{"formula": "LiCrP2S6", "sg": "No. 15", "xc": "r²SCAN+rVV10", "hull distance [meV/atom]": 0.0, "cohesive energy per atom [eV/atom]": 3.82, "ρ [g cm⁻³]": 2.55}
{"formula": "RbGeCl3", "sg": "R-3", "xc": "PET-OMat-S (machine-learned potential)", "V/N [Å3/atom]": 39.0, "experiment": "RbGeCl3 (P21/m): volume = 30.86 Å³/atom (diffraction)"}